DFT results

| Crystal | Symmetry | Case | Functional | Result | observed |
|---|---|---|---|---|---|
| Sr2AgSi3 | Fmmm | - | r2SCAN | ΔHf -0.53 eV per atom | - |
| Ru2CuAl | I-4m2 | - | PBEsol | resistivity ρ at 300 K 62.9 μΩ-cm | - |
| fluorite-type strontium dichloride | Fm-3m | under an applied pressure of 3 GPa | LDA | theoretical band gap 5.08 eV | SrCl2 (Fm-3m) at ambient pressure: band gap 7.5 eV (Cl K and L2) |
| KCu2GaS3 | Ama2 | - | r2SCAN | mass per unit volume 3.87 g cm⁻³; ΔE vs. competing phases 110 meV per atom; atomisation energy per atom 3.61 eV per atom | - |
| LaBe2Al | R3m | - | r2SCAN | magnetization M 0.05 Bohr magnetons per atom | - |
| LiAlSi2O6 | P21212 | - | r2SCAN | mass per unit volume 2.42 g cm⁻³; atomisation energy per atom 6.18 eV per atom | LiAlSi2O6 (spodumene, C2/c): density 3.18 g/cm³ (single crystal) |
| NaLuPd6O8 | Pm-3 | - | PBEsol | direction-averaged CLTE (PBEsol, full QHA, T = 300 K) 7.6 ppm/°C; PBEsol percentage of the other modes' thermal expansion cancelled at 300 K by phonons that stiffen on expansion 0.0 % | - |
| MgSiF6·2H2O | P-1 | - | r2SCAN+rVV10 | theoretical monolayer Eg,dir − Eg 0.07 eV; depth of the highest occupied state below the vacuum level in an isolated layer 8.76 eV; vacuum level offset ΔE_vac between the two sides of an isolated layer 0.00 eV; theoretical band gap increase from bulk to freestanding monolayer 0.89 eV; total magnetic moment per area of an isolated single layer 0 μB per nm² | - |
| Hg3C2H2 | I213 | - | DD-r2SCANH with spin-orbit coupling | energy by which the lowest direct gap exceeds the band gap with the DD-r2SCANH functional 0.00 eV | - |
| Pd4Cu3In | Im-3m | - | r2SCAN | V/N 14.3 Å³/atom | - |
| (1 0 0) In3AsSb2 surface | I-4m2 | 6.8-Å-thick slab | r2SCAN | surface electron affinity (EA) 4.38 eV | - |
| TiTaAl2 | I4/mmm | - | PBE | density of states N(E) averaged over approximately EF ± 0.2 eV 0.621 states/eV per atom; Fermi-surface average of vF 4.329 10⁵ m/s | - |